perovskite PrMnO₃; r2SCAN+U (remark: 4f levels left out); calculated VBM–CBM gap 0.00 eV [measured: band gap 1.0 eV (perovskite, 30 K, pump-probe reflectance action spectrum)]
ZnMoO4 in P2/c, (001) surface, 7.3 Å film; HSE06 hybrid DFT; calculated VBM–CBM gap 3.85 eV [measured: ZnMoO4 (P2/c): optical gap 3.17 eV (at an unstated temperature, by optical absorption, on a powder of microcrystals)]
rhombohedral LaScO₃ in R3̄c, #167; DFT (PBEsol); calculated VBM–CBM gap 4.02 eV [measured: LaScO3 (Pnma): band gap 6.0 eV (onset of optical conductivity)]
rhombohedral LiAsF₆ in R3̄, #148; HSE06 hybrid DFT; calculated VBM–CBM gap 8.41 eV
orthorhombic ordered Ge₀.₅Si₀.₅O₂ in Cmmm, #65; DFT (PBEsol); calculated VBM–CBM gap 3.05 eV
monoclinic MgFeF₄ in C2/c, #15; r2SCAN+U; calculated VBM–CBM gap 3.28 eV
Cs2PbV3F12 in C2/m; HSE06 hybrid DFT; calculated VBM–CBM gap 1.01 eV
simple cubic Si; WC; calculated VBM–CBM gap 0.00 eV [measured: Si (diamond structure, Fd-3m): band gap 1.1 eV (0 K)]
MgAg₃, (0001) film, about 7 Å thick, with Cu for the outermost Ag; HISS; calculated VBM–CBM gap 0.00 eV
Ti2Fe in I4/mmm, +0.5% biaxial strain in the (110) plane; WC; calculated VBM–CBM gap 0.00 eV
MgPtNiIn in F-43m, at 2 GPa; TM; calculated VBM–CBM gap 0.00 eV
Y3C, (11-20) film, about 7 Å thick, with La for the outermost Y; HSE06 hybrid DFT; calculated VBM–CBM gap 0.00 eV
rhombohedral Ra₂BiTaO₆ in R3̄, #148; r2SCAN meta-GGA; calculated VBM–CBM gap 3.10 eV
tetragonal NbV₂Mo in P4/mmm, #123; r2SCAN meta-GGA; calculated VBM–CBM gap 0.00 eV
monoclinic CsScV₂O₇ in C2, #5; r2SCAN meta-GGA; calculated VBM–CBM gap 3.83 eV
monoclinic MgV₄O₈ in Cm, #8; HSE06 hybrid DFT; calculated VBM–CBM gap 1.20 eV
Mg3CdPo4 in P-3m1; HSE06 hybrid DFT (remark: without spin-orbit coupling); calculated VBM–CBM gap 0.54 eV
monoclinic In₅Te in Cm, #8; r2SCAN meta-GGA; calculated VBM–CBM gap 0.00 eV
tetragonal ScHfSn in P4/nmm, #129; HSE06 hybrid DFT; calculated VBM–CBM gap 0.00 eV
orthorhombic BaCaFeSe₃ in Cmcm, #63; HSE06 hybrid DFT; calculated VBM–CBM gap 2.43 eV
corundum-type Mg₄Ta₂O₉; HSE06 hybrid DFT; calculated VBM–CBM gap 5.98 eV
Ag2CdSiS4 in Pmn21, +2.4% shear strain between [010] and [100]; DFT (PBEsol); calculated VBM–CBM gap 1.03 eV [measured: unstrained Ag2CdSiS4 (Pmn21): band gap 2.56 eV (powder, diffuse reflectance)]
tetragonal ordered Ba₀.₅Sr₀.₅Co₂P₄ in P4/mmm, #123, +3% biaxial strain in the (001) plane; HSE06 hybrid DFT; calculated VBM–CBM gap 0.00 eV
Pb2GeSn in P3m1, -2.4% biaxial strain in the (0001) plane, other dimensions held; HSE03; calculated VBM–CBM gap 0.00 eV